First-principles data

We ran r²SCAN on NbRhPtZn (I-4m2) and found that its shortest Nb–Pt bond length is 2.74 Å, its shortest Nb–Rh bond length is 2.74 Å and its shortest Rh–Zn bond length is 2.74 Å. When amorphous Fe82Nb18 is calculated with r²SCAN (remark: a learned potential made the glass; this method failed its lab check), the κL(300 K) is 0.83 W/m·K. We ran r2SCAN+U on CrPO4 (Imma) and found that its n(Cr 3d) per atom summed over filled states is 4.0, its DOS-weighted average of E − E_VBM over occupied Cr 3d states is -2.50 eV, its n(P 3p) per atom summed over filled states is 1.0, its DOS-weighted average of E − E_VBM over occupied P 3p states is -5.97 eV, its n(O 2p) per atom summed over filled states is 5.0 and its DOS-weighted average of E − E_VBM over occupied O 2p states is -3.86 eV. When K-site Dy in ZrK2Ge2O7 (C2/c, no. 15) is calculated with r2SCAN with HSE06 band edges (remark: further charges may be stable), the emission FWHM at 300 K for hole capture in charge state 0 is 0.76 eV. We ran r2SCAN+rVV10 on P63mc AlN(10-10) on Pnma InSbS3(001) and found that its ideal work of separation is 1.03 J/m^2, its d_min (film–substrate) is 1.73 Å and its interface dipole barrier is -0.350 eV. When a (11-1)-oriented surface of MnSiO3 (C2/c, no. 15) is calculated with r2SCAN+U, the surface energy per unit area is 1.1 J/m^2. When dilute-limit Si incorporation in CaLaCo4B4 (calcium lanthanum cobalt boride) (P4/mmm, no. 123) is calculated with r²SCAN (remark: it replaces B), the ΔH_sol at saturation is 0.44 eV and the change in volume on solute incorporation is 4.0 Å³ per solute atom. We ran r²SCAN on the Sr-Rh-Ga compound Sr2Rh5Ga4 (Fmmm, no. 69) and found that its formation energy from the elements is -0.7 eV per atom. When V3O7 (vanadium oxide) (C2/c, no. 15) (at 600 K) is calculated with r2SCAN+U, the median mean free path Λ of thermal energy carriers is 6.3 nm, the median vg of heat-carrying phonons is 2.8 km/s and the median lifetime of the phonons responsible for heat conduction is 2.5 ps. We ran HISS on Zn2C (zinc carbide) (P6_3/mmc, no. 194) (on the lattice of Al2C) and found that its theoretical VBM–CBM gap is 0.0 eV. We ran r²SCAN on amorphous Ti56Co44 (remark: a learned potential made the glass) and found that its harmonic specific heat at 100 K is 0.272 J/(g K), its harmonic specific heat at 150 K is 0.360 J/(g K), its harmonic specific heat at 200 K is 0.403 J/(g K), its harmonic specific heat at 250 K is 0.426 J/(g K), its harmonic specific heat at 300 K is 0.440 J/(g K) and its harmonic specific heat at 400 K is 0.454 J/(g K). We ran PET-OMAD-S (machine-learned potential) on chalcopyrite AlAgTe2 (-1.6% uniaxial strain along [110]) and found that its energy relative to the unstrained structure is 1.214 meV atom⁻¹ and its uniaxial stress (tension positive) is -0.805 GPa. When Rb2Pt(IO3)6 (R-3) is calculated with r²SCAN, the atomic volume is 16 Å^3/atom. When Sr3Li4Ge2N6 (C2/m, no. 12) is calculated with HSE06, the ion-clamped dielectric constant is 4.77, the index of refraction is 2.19, the Δn is 0.098, the reflectance in the transparent region below the gap is 0.138 and the electronic dipole polarizability is 25.7 Å³ per formula unit. When Li3NbO4 (lithium niobium oxide) (I4/mmm, no. 139) is calculated with r2SCAN+D3(BJ)-ATM, the atomic volume is 9 Å^3/atom. Measurements on Li3NbO4 (C2/m) find a volume of 9.39 Å³/atom (20 K, diffraction). When the Ag-Ga compound AgGa (R-3m, no. 166) is calculated with r²SCAN, the worst-axis ρ0λ is 10.6 ×10⁻¹⁶ Ω m². We ran HSE06 on maricite NaMnPO4 (Pnma) and found that its magnitude of the largest Mn magnetic moment within atomic spheres is 4.20 μ_B. When ScGaSiO5 (P21/c) is calculated with r²SCAN, the atomic volume is 12 Å^3/atom. We ran r2SCAN+rVV10 on Zn4MnTe5 (Cm) and found that its fractional change in magnetic moment per fractional change in volume is 0.13 and its B is 50.1 GPa. We ran r²SCAN on La2CoRuSi2 (lanthanum cobalt ruthenium silicide) (P-4m2, no. 115) and found that its bulk modulus is 62 GPa. When Ga2W3Mo3Te6 (P-6) is calculated with HSE06, the theoretical VBM–CBM gap is 0.3 eV. When SrCaBiCmO6 (P-1, no. 2) is calculated with r²SCAN, the energy separation to the next valence band of the same spin is 0.01 eV. When SrWN3 (strontium tungsten nitride) (C2/m, no. 12) (at 600 K) is calculated with r²SCAN, the κL is 3.9 W/m·K, the lattice thermal conductivity without isotope scattering is 4.0 W/m·K, the phonon thermal conductivity for a grain size of 100 nm is 3.1 W/m·K, the phonon thermal diffusivity is 1.6 mm²/s, the ρc_v is 2.48 MJ/(m³ K) and the heat-capacity-weighted anharmonic linewidth (% of frequency) is 4.0. We ran r2SCAN+rVV10 on Rb2AgAuBr6 (I4/mmm) and found that its electric field gradient Vzz at Rb is 0.73 ×10²¹ V/m², its rubidium electric field gradient (EFG) asymmetry parameter is 0.00, its modulus of the rubidium nuclear quadrupole coupling e²Qq/h is 2.37 MHz, its highest Rb NQR frequency is 1.18 MHz, its electric field gradient Vzz at Ag is -12.4 ×10²¹ V/m² and its silver electric field gradient (EFG) asymmetry parameter is 0.00. When R3m Sb2TeSe2(0001) on R3c BaB2O4(11-20) is calculated with r2SCAN+rVV10, the ideal work of separation is 0.33 J/m^2 and the d_min (film–substrate) is 2.66 Å. We ran HSE06 on KUCl4 (C2/c) and found that its magnitude of the largest U magnetic moment within atomic spheres is 2.59 μ_B. We ran r2SCAN with spin–orbit coupling on NaSrCuS2 (sodium strontium copper sulfide) (P2/c, no. 13) and found that its spin-splitting energy ΔE (VB) is 0.00 meV, its linear spin-splitting coefficient for holes is 0.00 eV Å, its conduction band spin-splitting energy is 0.00 meV and its conduction-band spin-splitting constant α is 0.00 eV Å. We ran PBEsol on Zr2Ag4Se3S3 (Cm, no. 8) and found that its average nearest-neighbor distance at the 7-coordinate Ag site is 2.789 Å. We ran r2SCAN with spin–orbit coupling on InMo3Se3 (indium molybdenum selenide) (P6_3/m, no. 176) (remark: The undoped crystal's own electrons and holes change the coefficient by 10 μV/K or more up to 10²⁰ per cm³ at 300 K, up to 10²⁰ at 600 K and up to 10²⁰ at 900 K, and the second set's often at heavier doping and lower temperature too. Those values, of which some even have their sign reversed, hang on the overlap, and on giving electrons and holes the same relaxation time. r2SCAN can close a real gap. HSE06 gives these bands no gap) and found that its thermopower of the undoped material at 600 K assuming DOS-proportional scattering is 1 μV K⁻¹. We ran r²SCAN on a (010)-oriented surface of SnBeAsP (Cc, no. 9) (top layer As, then Sn) and found that its unoccupied surface-state depth (Ec − Ess) is 0.39 eV and its scalar surface stress ½ Tr f (positive if tensile) is 0.5 N/m. When A15 V3Si (Pm-3n, no. 223) is calculated with r²SCAN, the crystal density is 5.87 g/cc. In the lab, it shows a density of 5.74 g/cm³ (cubic, theoretical density). We ran r²SCAN on the Ba-Ag-Zn compound Ba3AgZn2 (P4/mmm, no. 123) and found that its reflectance at a wavelength of 450 nm is 57 %, its reflectance at a wavelength of 550 nm is 49 %, its reflectance at a wavelength of 633 nm is 42 % and its reflectance at a wavelength of 650 nm is 43 %.